- In2GaO4 (space group Fd-3m): r2SCAN E_form -1.6 eV/atom
- Tl2CdSnSe4 (space group I-42m): LDA E_form -0.4 eV/atom
- monoclinic Sn4GeSe6 (space group C2/m): PBEsol E_form -0.4 eV/atom
- tetragonal Fe2CoPd3 (space group P4/mmm): HSE06 (remark: doubtful: it includes the strain energy of another functional's geometry) E_form -0.3 eV/atom
- monoclinic Cu5Te2Se2 (space group C2/m): r2SCAN E_form -0.1 eV/atom
- triclinic Ca7GaTa32O88 (space group P1): r2SCAN E_form -3.2 eV/atom
- orthorhombic GaTaO4 (space group Cmmm): r2SCAN E_form -2.7 eV/atom
- ZnAl2SiN4 (space group Pmn21): HSE06 E_form -1.2 eV/atom
- HfPtSn (space group F-43m): AM05 E_form -1.0 eV/atom
- orthorhombic perovskite SrZrO3 (space group Pnma): r2SCAN E_form -3.6 eV/atom [experiment: formation enthalpy -1768 kJ/mol, or -3.664 eV/atom (orthorhombic perovskite, powder, 298.15 K, emf third-law analysis combined with binary oxide data)]
- triclinic C12H10Br4 (space group P-1): r2SCAN+rVV10 E_form 0.0 eV/atom
- Rb(HF)(H2PO4) (space group Pna21): r2SCAN E_form -1.9 eV/atom
- orthorhombic SrMgSn2Se4 (space group Cmmm): r2SCAN-L E_form -1.1 eV/atom
- CaH2 (space group Fm-3m): LDA E_form -0.7 eV/atom [experiment: CaH2 (orthorhombic, Pnma): formation enthalpy -181.5 kJ/mol]
- monoclinic RbKZnSn (space group P21/m): r2SCAN E_form -0.2 eV/atom
- rhombohedral LuAl26B54 (space group R-3m): PBEsol E_form -0.1 eV/atom